Calculated properties

When trigonal BaMg2P2(0001) on tetragonal PbTiO3(100) is calculated with r2SCAN+rVV10 with HSE06 band edges, the valence offset (film less substrate) is 1.54 eV and the conduction offset (film less substrate) is 0.44 eV.
We ran r²SCAN on BaSF in #12 (evaluated at temperature T = 300 K) and found that its lattice thermal conductivity within one 100 nm grain (a) is 2.2 W/(m K), its lattice thermal conductivity within one 100 nm grain (b) is 2.4 W/(m K) and its lattice thermal conductivity within one 100 nm grain (c) is 1.7 W/(m K).
We ran r²SCAN on Ir9Ta2Hf in #123 and found that its unscreened plasma energy of free electrons is 5.14 eV, its least unscreened plasma energy over polarisations is 4.84 eV, its lowest plasmon is 14.37 eV, its sunlight absorbed by an opaque piece is 43 %, its daylight through a 10 nm film is 15 % and its width of hyperbolic range is 0.00 eV.
We ran GW (G₀W₀@r2SCAN) on Sr2SiS4 in P21/m and found that its calculated least direct gap is 5.08 eV, its quasiparticle weight at valence top is 0.78, its quasiparticle weight at conduction bottom is 0.82, its calculated band gap with spin-orbit coupling is 4.88 eV and its calculated least direct gap with spin-orbit coupling is 5.08 eV. When it is measured, the optical gap is 4.35 eV (roughly, the onset of absorption, at an unstated temperature, by diffuse reflectance, on a powder) and the band gap is 4.35 eV (monoclinic P21/m, powder, diffuse reflectance).
When Mo3Ta in #223 is calculated with G₀W₀@r2SCAN, the lifetime of electrons at 2 eV by G0W0 is 10.0 fs, the inelastic mean free path of electrons at 2 eV by G0W0 is 3.2 nm, the inelastic mean free path of electrons at 5 eV by G0W0 is 0.7 nm, the lifetime of holes at 2 eV by G0W0 is 6.5 fs and the inelastic mean free path of holes at 2 eV by G0W0 is 1.5 nm.
We ran r²SCAN on ZnRh3Ni3 in #148 and found that its mean Bader charge (Ni) is 0.10 e, its mean Bader charge (Rh) is -0.23 e and its mean Bader charge (Zn) is 0.41 e.
We ran GGA-PBEsol on alpha-cristobalite SiO2 in #92 (+1% uniaxial deformation along [001]) (remark: without LO-TO splitting) and found that its highest zone-center phonon is 1182 cm⁻¹. In experiments on unstrained SiO2 (P41212), the highest zone-centre phonon is 1196 cm⁻¹ (powder, infrared spectroscopy).
When LiCsS in #129 is calculated with r2SCAN+rVV10 shifted to the HSE06 gap, the refractive index at 589 nm (across c) is 2.06 and the refractive index at 589 nm (along c) is 2.05.